a-HfAlYON (21.2 at.% Hf, 9.1 at.% Al, 7.6 at.% Y, 51.6 at.% O and 10.6 at.% N)
functional: r2SCAN+rVV10
remark: a learned potential made the glass; this method failed its lab check; its conductivities tend to be low
Allen-Feldman thermal conductivity at 300 K: 0.797 W/(m K)
thermal diffusivity at 300 K: 0.328 mm²/s

MnCoGa (space group P-3m1)
functional: r²SCAN
magnetic moment: 0.00 μB per atom

C6H7BrO3 (space group P212121), F-for-O substitution (F_O), site 4a at 0.18 0.53 0.74
functional: r2SCAN+rVV10 with HSE06 band edges
remark: Its formation energy is below zero at every Fermi level, so either the crystal takes up this defect in bulk, or a competing phase that would limit it isn't listed
transition level above valence band (+1/0): 2.44 eV
transition level below conduction band (+1/0): 2.92 eV
transition level above valence band (0/-1): 3.78 eV
transition level below conduction band (0/-1): 1.59 eV

Pnma GdScO3(100) on P-43m Cu3NbS4(110)
functional: r2SCAN+rVV10 with HSE06 band edges
remark: 4f levels left out
valence offset (film less substrate): -1.39 eV
conduction offset (film less substrate): 2.31 eV

V2Fe3Ni4 (space group C2/m)
functional: r²SCAN
site moments (V): -1.32 μB

ScNi2 (space group Fd-3m)
functional: r²SCAN
formation energy: -0.49 eV per atom
lab value: formation enthalpy -129 kJ/mol (by direct synthesis calorimetry)

CuRh2Al (space group Fm-3m)
functional: GGA-PBEsol
lowest optical phonon at the zone centre (negative if imaginary): 182.0 cm⁻¹

SrTa2N4 (space group Cmcm), electrons as charge carriers
functional: r2SCAN + spin-orbit coupling
remark: The undoped crystal's own electrons and holes change the coefficient by 10 μV/K or more up to 10¹⁸ per cm³ at 600 K and up to 10¹⁹ at 900 K, and the second set's often at heavier doping and lower temperature too. Those values hang on the gap, and on giving electrons and holes the same relaxation time. r2SCAN usually makes a gap too narrow. HSE06 gives these bands a gap of 1.15 eV
Seebeck coefficient at 900 K (doping 1e+18 per cm³): -231 μV/K
Seebeck coefficient at 900 K (doping 1e+19 per cm³): -321 μV/K
Seebeck coefficient at 900 K (doping 1e+20 per cm³): -179 μV/K

RuCoNi (space group C2/m), (100) surface, 20.9 Å film
functional: SOGGA
computed band gap: 0.00 eV

Hf4CAs2N (space group P-3m1)
functional: r²SCAN
interband ε2 (3 eV): 14
interband ε2 (5 eV): 9.3

P-4m2 HgCdTe2(001) [zincblende (100)]/I4/mmm Ca4As2O(001) junction
functional: r2SCAN+rVV10 with HSE06 band edges
valence offset (film less substrate): 0.219 eV
conduction offset (film less substrate): -1.21 eV

ScZrNiRu (space group F-43m)
functional: r²SCAN
mean Bader basin volume (Sc): 10.3 Å³
mean Bader basin volume (Zr): 13.9 Å³
mean Bader basin volume (Ni): 17.7 Å³
mean Bader basin volume (Ru): 24.0 Å³

Ga2S3 (space group R-3m)
functional: r2SCAN + spin-orbit coupling
remark: The undoped crystal's own electrons and holes change the coefficient by 10 μV/K or more up to 10¹⁹ per cm³ at 600 K and up to 10²⁰ at 900 K, and the second set's often at heavier doping and lower temperature too. Those values, of which some even have their sign reversed, hang on the gap, and on giving electrons and holes the same relaxation time. r2SCAN usually makes a gap too narrow
undoped Seebeck coefficient (300 K): -446 μV/K
undoped Seebeck coefficient (600 K): -241 μV/K
undoped Seebeck coefficient (900 K): -171 μV/K

H4CuO2Cl2 (space group Pmna)
functional: r2SCAN+SOC
magnetic moment: 0.11 μB per atom

Sc2TaPt3 (space group Immm)
functional: HISS
density of states within about 0.2 eV of the Fermi level: 0.308 states/eV per atom

CeGaSn2Cl8 (space group P-1)
functional: r2SCAN+U
electrons per atom (filled shells, Ce 5d): 1.5
electrons per atom (filled shells, Ce 4f): 1.2
band centre from the valence band top (filled shells, Ce 4f): -0.13 eV
electrons per atom (filled shells, Ga 4s): 2.0
band centre from the valence band top (filled shells, Ga 4s): -2.97 eV
electrons per atom (filled shells, Ga 4p): 0.8

rhabdophane-type samarium orthophosphate (space group P6422)
functional: r²SCAN
electron Frohlich coupling: 3.19
electron polaron binding: 198 meV
electron polaron mass: 1.5 m_e
hole Frohlich coupling: 7.05
mean longitudinal polar phonon: 59 meV

Ag2PO4 (space group Fddd)
functional: r²SCAN
electrons per atom (filled shells, Ag 4d): 9.7
band centre from the Fermi level (filled shells, Ag 4d): -2.37 eV
electrons per atom (filled shells, P 3p): 1.1
band centre from the Fermi level (filled shells, P 3p): -6.03 eV
electrons per atom (filled shells, O 2p): 5.0
band centre from the Fermi level (filled shells, O 2p): -3.98 eV

SrMn3O6 (space group Cc)
functional: r2SCAN+U
energy above hull: 77 meV/atom
density: 4.74 g/cm³

Ca4GeP4 (space group P42/nmc), P antisite on the Ge site (P_Ge), in the growth that favours it most
functional: r2SCAN with HSE06 band edges
remark: further charges may be stable
formation energy with Fermi level at valence band top (charge +1): 0.35 eV
formation energy with Fermi level at valence band top (charge 0): 1.13 eV

ordered Rb0.5Li0.5GaCl4 (space group R-3)
functional: r2SCAN+rVV10
electron effective mass: 0.64 electron masses

Ga3PSb2 (space group Pmm2), Te-for-Sb substitution (Te_Sb) (site 3 of 3), 1 in 8
functional: LDA
remark: doubtful: it includes the strain energy of another functional's geometry
substitution energy: 0.14 eV

magnesium scandium selenide (MgSc2Se4) (space group R-3m)
functional: HSE06+D3
lowest optical phonon at the zone centre (negative if imaginary): 21.12 cm⁻¹

MgNiMnF6 (space group P-31c)
functional: r2SCAN+U
magnetisation: 0.33 T

BaSr2CaZn (space group P4/mmm)
functional: r²SCAN
field gradient Vzz (Sr): -7.46 ×10²¹ V/m²
quadrupole coupling size (Sr): 55.0 MHz
highest NQR line (Sr): 9.16 MHz
field gradient Vzz (Ca): -3.32 ×10²¹ V/m²
field gradient's asymmetry (Ca): 0.00

Ba2Zn2SnAs4 (space group C2/m)
functional: r2SCAN+rVV10
shear modulus: 30.3 GPa
Young's modulus: 76.5 GPa
Poisson ratio: 0.26
density: 6.00 g/cm³
hydrostatic bulk modulus: 53.4 GPa
universal anisotropy index: 0.55

MnTiSe3 (space group P21/m)
functional: r2SCAN+rVV10
electron mass (along b): 0.56 m_e
electron mass (along c): 1.7 m_e
electron mass (normal to the bc plane): 33 m_e

MnOs2O8 (space group P-1)
functional: r²SCAN
Curie Weiss temperature: -226 K

Sr3SbBO3 (space group P63/mmc)
functional: HSE
lattice thermal conductivity along a at 300 K by the Boltzmann equation in HSE06: 2.57 W/(m K)
lattice thermal conductivity along b at 300 K by the Boltzmann equation in HSE06: 2.57 W/(m K)
lattice thermal conductivity along c at 300 K by the Boltzmann equation in HSE06: 2.53 W/(m K)
free path beyond which half of the heat is carried at 300 K by the Boltzmann equation in HSE06: 21.4 nm
mean lattice thermal conductivity with one isotope of each element at 300 K by the Boltzmann equation in HSE06: 2.61 W/(m K)
share of the heat-carrying phonons' scattering that is by four-phonon collisions at 300 K by the Boltzmann equation in HSE06: 8.6 %

SrTi(PO4)2 (space group C2/c)
functional: r²SCAN
hole mass (along b): 2.7 m_e
hole mass (at 25° from the normal to the ab plane): 3.3 m_e
hole mass (at 25° from a): 20 m_e

In2(CN2)3 (space group R-3c), N vacancy defect (v_N), in equilibrium with the phases into which the crystal would decompose
functional: r2SCAN with HSE06 band edges
formation energy with Fermi level at valence band top (charge +1): -0.37 eV

ordered Sr0.5Ca0.5NiSnGe2 (space group Amm2), 1 + 1 superlattice
functional: WC
density of states within about 0.4 eV of the Fermi level: 0.370 states/eV per atom